Computed values

At the r2SCAN level, I2KTl (I4_1/amd) shows a ΔE_f of -1.23 eV atom⁻¹. According to PBEsol, Ni2Pt3 (P-3m1) has a ΔE_f of 0.18 eV atom⁻¹. At the r2SCAN level, ScBe2Ge2 (P-3m1) shows a ΔE_f of -0.26 eV atom⁻¹. According to r2SCAN+rVV10, BrCsI4La2 (I4/mcm) (spin-unpolarized) has a ΔE_f of -1.75 eV atom⁻¹. According to PET-MAD-S 1.6 (machine-learned potential), Al4NP3 (R3m) has a ΔE_f of -0.70 eV atom⁻¹. According to PET-OMAD-S (machine-learned potential), AsGaInP (R3m) has a ΔE_f of -0.26 eV atom⁻¹. According to r2SCAN, AlFe4GeSc3 (I2_12_12_1) has a ΔE_f of -0.33 eV atom⁻¹. According to vdW-DF3-opt2, 1T-TiS2 (P-3m1) has a ΔE_f of -1.40 eV atom⁻¹. When it is measured, the formation enthalpy is -407 kJ/mol (powder, thermochemical tables of Kubaschewski et al.). According to r2SCAN, Be2Co2Gd (I4/mmm) has a ΔE_f of 0.01 eV atom⁻¹. At the PBE level, KO4V2 (C2/m) shows a ΔE_f of -2.23 eV atom⁻¹. According to BEEF-vdW, RhPtSb2 (P-3m1) has a ΔE_f of -0.39 eV atom⁻¹. According to r2SCAN, Al2LaLi (Fm-3m) has a ΔE_f of -0.20 eV atom⁻¹. According to r2SCAN, Ca4CoO5 (P3m1) has a ΔE_f of -2.75 eV atom⁻¹. At the r2SCAN level, Ba3MgO4 (Cmc21) shows a ΔE_f of -2.69 eV atom⁻¹. At the r2SCAN+D4 level, As2Cl2F6 (P2_1/m) shows a ΔE_f of -1.89 eV atom⁻¹. According to r2SCAN+rVV10, Po2Rb6S (P-3m1) has a ΔE_f of -1.09 eV atom⁻¹.